When Bi₂CdZrO₆ (R3, rhombohedral) is calculated with HSE06, the calculated minimum vertical gap between the valence and conduction bands is 4.33 eV, the bandgap calculated with spin–orbit coupling (SOC) is 3.66 eV and the calculated smallest same-k valence-to-conduction gap with SOC is 3.79 eV.
We ran DD-r2SCANH with spin-orbit coupling on cubic Cs₂SnBr₆ (r2SCAN+rVV10 optimized structure) and found that its calculated minimum vertical gap between the valence and conduction bands is 3.48 eV.
When CaAg4ZnGa2 (R-3m) is calculated with r2SCAN, the ρλ product along the least favorable axis is 18.8 ×10⁻¹⁶ Ω m².
When 3R-NbS₂ (+0.5% equibiaxial strain in (0001)) is calculated with GFN1-xTB (tight binding) (remark: doubtful: it relaxed to a cell whose proportions differ from the given one's by over 8%), the lowest ω_opt(Γ) (< 0 if imaginary) is 151.3 cm-1.
When Ca3Pd6Ga2 (Im-3m) is calculated with r2SCAN, the closest Pd–Ga contact distance is 2.56 angstrom and the closest Ca–Pd contact distance is 3.04 angstrom.
When L12-ordered CrPt₃ (+2.25% equibiaxial strain in (110)) is calculated with PET-OMat-S (machine-learned potential), the lowest ω_opt(Γ) (< 0 if imaginary) is 100.2 cm-1.
We ran r2SCAN on EuBeH₄ (Pnma, orthorhombic) and found that its heat of formation is -0.51 eV per atom.
When neutral Va_Cd in Cd₂Zn₂TeSe₃ (C2, monoclinic) (Cd-rich growth conditions) is calculated with r2SCAN+rVV10, the variation of the total magnetic moment is 0.0 μB.
We ran PBEsol on Ta₂Co (I4/mcm, tetragonal) (-1.5% uniaxial deformation along [110]) and found that its atomic volume is 15.0 Å³ per atom. In experiments on unstrained Ta2Co (I4/mcm), the volume is 15.49 Å³/atom (diffraction).
We ran r2SCAN+U on Ba₃Ti₂₀O₄₀ (C2/m, monoclinic) and found that its atomic volume is 12.2 Å³ per atom.
We ran r2SCAN on La₃Y₅O₁₂ (P1, triclinic) and found that its B_0 is 134 GPa.
We ran PET-OMAD-S (machine-learned potential) on Zn2CdHgS3Se (Pm) and found that its atomic volume is 22.7 Å³ per atom.
When NbAs₂(10-1) [C2/m] on a V₂AlC(0001) [P6₃/mmc] substrate is calculated with r2SCAN+rVV10, the work per unit area to separate the interface into two free surfaces is 3.32 J m⁻², the closest atomic contact across the interface is 2.37 angstrom and the contact potential difference is 0.06 eV.
When ScZnIn₂ (P4/mmm, tetragonal) is calculated with HSE06, the calculated band gap E_g is 0.00 eV.
We ran r2SCAN on Zr₅Ir₆In (Immm, orthorhombic) and found that its reflectivity at 450 nm is 47 %, its reflectivity at 550 nm is 52 %, its reflectivity at 633 nm is 55 % and its reflectivity at 650 nm is 56 %.
We ran PET-OMat-S (machine-learned potential) on Ti₂NbTa₃N₆ (R3, rhombohedral) and found that its B_0 is 287 GPa.